crystal; symmetry; case; theory; remark; result; expt.
U2Np3TaN6; C2/m; -; r²SCAN; -; DOS at E_F with SOC 0.76 per eV per atom; -
palladium dioxide; #64; -; r2SCAN+rVV10 shifted to the HSE06 gap; -; "n(0) 2.90; clamped-ion dielectric permittivity ε(∞) 8.44; index of refraction at 589 nm 3.19; long-wavelength birefringence 0.714; birefringence at a wavelength of 589 nm 0.827; Abbe value 8.0"; -
amorphous silicon-carbon (49 at.% Si and 51 at.% C, mass density 2.469 g cm⁻³); -; -; r2SCAN with HSE06's shift; "a learned potential made the glass; this method failed a lab check: refractive index"; index of refraction at 633 nm 2.784; -
altaite (lead telluride); -; [111] axis strained uniaxially by +1.2%; GFN1-xTB (tight binding); -; cell volume per atom 30 Å³ per atom; unstrained PbTe (Fm-3m): volume 33.73 Å³/atom (diffraction)
zinc-blende Si0.5Ge0.5; -; (V_{Ge} + H_{i}) complex, ordered alloy phase; HSE; "v_Ge–H_i(-1) can rearrange into a lower defect; v_Ge(-1) can rearrange into a lower defect"; association energy (E_F at midgap, energy cost of separating the pair) 2.28 eV; -
Y13N15; #123; -; r²SCAN; -; "ρ 5.33 g/cm^3; decomposition energy ΔE_d (compound minus competing phases) 46 meV/atom; crystal binding energy relative to isolated atoms 6.25 eV per atom"; -
Ca4Ir8As7; #11; (001) face, terminated by a half layer of Ca, with Ir beneath; r²SCAN; -; work function Φ 3.4 eV; -
Ho2InTe; #63; -; r2SCAN+rVV10; -; "ρ 8.63 g/cm^3; decomposition energy ΔE_d (compound minus competing phases) -24 meV/atom; total density of states (TDOS) at E_F 0.44 per eV per atom"; -
Ca6GaN5; #193; positive charge carriers (holes); r2SCAN + spin-orbit coupling; The undoped crystal's own electrons and holes change the coefficient by 10 μV/K or more up to 10¹⁹ per cm³ at 900 K, and the second set's often at heavier doping and lower temperature too. Those values, of which some even have their sign reversed, hang on the gap, and on giving electrons and holes the same relaxation time. r2SCAN usually makes a gap too narrow; "thermoelectric power at 900 K and a carrier density of 1e+19 cm⁻³ 591 μV K⁻¹; thermoelectric power at 900 K and a carrier density of 1e+20 cm⁻³ 456 μV K⁻¹; thermoelectric power at 900 K and a carrier density of 1e+21 cm⁻³ 261 μV K⁻¹"; -
Ba2SrTe3; #71; -; r2SCAN and r2SCAN+rVV10; -; "clamped-ion dielectric permittivity ε(∞) 5.39; ionic dielectric constant 5.66; refractive index 2.32; linear birefringence 0.004; sub-bandgap reflectance 0.158; electronic contribution to the polarizability 35.0 Å³ per formula unit"; -
YCrF6; #148; (0001)-plane biaxial strain: -1.5%; r²SCAN; -; min. optical phonon freq. at Γ (imag. as negative) 53.26 cm^-1; -
palladium diarsenide; #15; calculated at 600 K; r²SCAN; -; "median phonon group velocity (heat-carrying modes, minimum-κ direction) 1.5 km s⁻¹; median lifetime of the phonons responsible for heat conduction along the hardest heat-flow direction 48 ps"; -